DFT results

Q: What does PBEsol give for Ga4PAs3 (P-43m)?
A: The wavenumber of the lowest-lying optical phonon at the Brillouin zone centre (negative if imaginary) is 75.71 cm⁻¹, the directionally averaged linear coefficient of thermal expansion (CTE) at 300 K is 5.949 10⁻⁶/K, the Grüneisen parameter at 300 K is 0.750, the Cp (300 K) is 184.16 J/(mol K) and the entropy at 298.15 K is 250.56 J/(mol K).

Task: estimate the a learned potential, harmonic, on a structure that the potential relaxed and DFT didn't result for Ca2SiO4 (Pna21).
Answer: MLIP ratio of the top to the bottom of the first phonon gap (1 if gapless) 1.08, MLIP zero-point energy E_ZPE 77.3 meV per atom and vibrational entropy at 298 K from a machine-learning potential 125.3 J/(mol K)
As measured, Ca2SiO4 (phase not stated) has a standard entropy of 28.8 cal/(mol K) (298 K).

Q: What does PBEsol, quasi-harmonic to first order, at constant pressure give for SrOsSi3 (I4mm)?
A: The PBEsol specific heat at constant pressure at 300 K is 116.5 J/(mol K).

Task: estimate the PET-OMAD-S (machine-learned potential) result for MgZnSe2 (P3m1).
Answer: wavenumber of the lowest-lying optical phonon at the Brillouin zone centre (negative if imaginary) 47.32 cm⁻¹, directionally averaged linear coefficient of thermal expansion (CTE) at 300 K 5.407 10⁻⁶/K, in-plane (⊥ c) coefficient of linear thermal expansion at 300 K 7.720 10⁻⁶/K, linear thermal expansion coefficient parallel to the c axis at 300 K 0.780 10⁻⁶/K, Grüneisen parameter at 300 K 0.537 and Cp (300 K) 93.64 J/(mol K)

Task: estimate the PBEsol result for La3YAs4 (Pm-3m).
Answer: directionally averaged linear coefficient of thermal expansion (CTE) at 300 K 10.07 10⁻⁶/K, Grüneisen parameter at 300 K 1.520, Cp (300 K) 195.28 J/(mol K) and entropy at 298.15 K 302.96 J/(mol K)

Q: What does a learned potential, harmonic, on a structure that the potential relaxed and DFT didn't give for SrMo2N2 (R-3m) (element: Mo)?
A: The MLIP ratio of the top to the bottom of the first phonon gap (1 if gapless) is 1.72, the MLIP zero-point energy E_ZPE is 53.9 meV per atom, the vibrational entropy at 298 K from a machine-learning potential is 119.0 J/(mol K) and the MLIP-predicted mean molybdenum phonon frequency is 162 cm⁻¹.

Q: What does PBEsol, quasi-harmonic to first order, at constant pressure, with the electrons' part, if any give for TiVMoB7 (R-3m)?
A: The PBEsol specific heat at constant pressure at 300 K is 150 J/(mol K).

Q: What does r2SCAN+rVV10, harmonic give for B9O13Cl (P21)?
A: The band-edge frequency ratio f_upper/f_lower of the first phononic bandgap calculated with r2SCAN (1 if no gap exists) is 1, the r2SCAN-calculated energy of zero-point motion is 130.6 meV per atom and the harmonic vibrational entropy at 298 K from r2SCAN is 200 J/(mol K).

Q: What does self-consistent phonons (a learned potential corrected by r2SCAN, on DFT's structure as the potential relaxed it when warm) give for CsBa3SnBi (R3m) (temperature: 600)?
A: The vibrational entropy at 600 K from SCPH with an r2SCAN-corrected machine-learning potential is 440.4 J/(mol K), the minimum T with no imaginary phonon modes (SCPH + r²SCAN-corrected MLIP) is 0.0 K and the lattice anharmonicity σ at 600 K (SCPH with an r²SCAN-corrected force field, zero-point effects omitted) is 0.38.

Task: estimate the a learned potential, harmonic, at constant volume, on a structure that the potential relaxed and DFT didn't result for HfTiN2 (R-3m).
Answer: harmonic heat capacity at 298 K by a learned potential 75.6 J/(mol K)

Task: estimate the PET-OMAD-S (machine-learned potential) result for alpha-Li3Sb.
Answer: entropy at 298.15 K 110.00 J/(mol K)

Q: What does LDA give for AlB2-type ZrB2 (P6/mmm) (pressurized to 10 GPa)?
A: The wavenumber of the lowest-lying optical phonon at the Brillouin zone centre (negative if imaginary) is 490.4 cm⁻¹, the directionally averaged linear coefficient of thermal expansion (CTE) at 300 K is 3.772 10⁻⁶/K, the in-plane (⊥ c) coefficient of linear thermal expansion at 300 K is 3.193 10⁻⁶/K, the linear thermal expansion coefficient parallel to the c axis at 300 K is 4.931 10⁻⁶/K, the Grüneisen parameter at 300 K is 1.276 and the Cp (300 K) is 45.96 J/(mol K).
In the lab, ZrB2 (P6/mmm) at ambient pressure shows a linear thermal expansion coefficient of 5.9 10⁻⁶/K (300 to 1300 K) and a heat capacity of 48.24 J/(mol K) (298.15 K, adiabatic calorimetry). In the lab, ZrB2 (hexagonal, P6/mmm) at ambient pressure shows a linear thermal expansion coefficient of 6.8 10⁻⁶/K (in the basal plane, 298 to 1273 K) and a linear thermal expansion coefficient of 5.9 10⁻⁶/K (along c, 298 to 1273 K).

Q: What does PET-OMAD-S (machine-learned potential) give for CaNi2As2 (I4/mmm)?
A: The wavenumber of the lowest-lying optical phonon at the Brillouin zone centre (negative if imaginary) is 39.90 cm⁻¹, the directionally averaged linear coefficient of thermal expansion (CTE) at 300 K is 20.64 10⁻⁶/K, the Grüneisen parameter at 300 K is 2.363, the Cp (300 K) is 122.50 J/(mol K) and the entropy at 298.15 K is 176.20 J/(mol K).

Q: What does PET-OMat, quasi-harmonic to first order, at constant pressure (on a structure that the potential relaxed and DFT didn't) give for LaRuGeSi (Cmcm)?
A: The heat capacity at constant pressure at 300 K by a learned potential is 93.6 J/(mol K).

Q: What does a learned potential, quasi-harmonic to first order, at constant pressure, on a structure that the potential relaxed and DFT didn't give for Nd4N3S (Pm-3m)?
A: The heat capacity at constant pressure at 300 K by a learned potential is 188.8 J/(mol K).

Task: estimate the PBEsol, quasi-harmonic to first order, at constant pressure result for Y2ScPt3 (Immm).
Answer: PBEsol specific heat at constant pressure at 300 K 149.4 J/(mol K)

Task: estimate the a learned potential, harmonic, on a structure that the potential relaxed and DFT didn't result for K2TlCl3 (C2/m).
Answer: MLIP ratio of the top to the bottom of the first phonon gap (1 if gapless) 1, MLIP zero-point energy E_ZPE 19.5 meV per atom and vibrational entropy at 298 K from a machine-learning potential 271.2 J/(mol K)

Task: estimate the PBEsol result for PdAuCu6 (Fm-3m).
Answer: directionally averaged linear coefficient of thermal expansion (CTE) at 300 K 12.98 10⁻⁶/K, Grüneisen parameter at 300 K 2.141, Cp (300 K) 195.68 J/(mol K) and entropy at 298.15 K 273.28 J/(mol K)

Task: estimate the r2SCAN, harmonic result for Na5Lu6AuS12 (C2).
Answer: band-edge frequency ratio f_upper/f_lower of the first phononic bandgap calculated with r2SCAN (1 if no gap exists) 1.17, r2SCAN-calculated energy of zero-point motion 33.3 meV per atom and harmonic vibrational entropy at 298 K from r2SCAN 792 J/(mol K)

Q: What does PET-OMAD-S (machine-learned potential) give for NbPt2 (Immm)?
A: The wavenumber of the lowest-lying optical phonon at the Brillouin zone centre (negative if imaginary) is 102.0 cm⁻¹, the directionally averaged linear coefficient of thermal expansion (CTE) at 300 K is 9.684 10⁻⁶/K, the Grüneisen parameter at 300 K is 2.682, the Cp (300 K) is 73.44 J/(mol K) and the entropy at 298.15 K is 109.26 J/(mol K).

Q: What does a learned potential, harmonic, at constant volume, on a structure that the potential relaxed and DFT didn't give for InSbSe2 (R3m)?
A: The harmonic heat capacity at 298 K by a learned potential is 98.0 J/(mol K).

Q: What does a learned potential, harmonic, at constant volume, on a structure that the potential relaxed and DFT didn't give for Tl2P2S6 (Immm) (element: Tl)?
A: The harmonic heat capacity at 298 K by a learned potential is 215 J/(mol K).

Task: estimate the PBEsol, harmonic, at constant volume result for Cs2TlIrBr6 (Fm-3m) (element: Cs).
Answer: PBEsol harmonic phonon heat capacity CV at 298 K 244 J/(mol K)

Q: What does PET-OMAD-S (machine-learned potential) give for Na3Y2LuS6 (C2/m)?
A: The directionally averaged linear coefficient of thermal expansion (CTE) at 300 K is 17.21 10⁻⁶/K, the Grüneisen parameter at 300 K is 1.301, the Cp (300 K) is 286.1 J/(mol K) and the entropy at 298.15 K is 387.2 J/(mol K).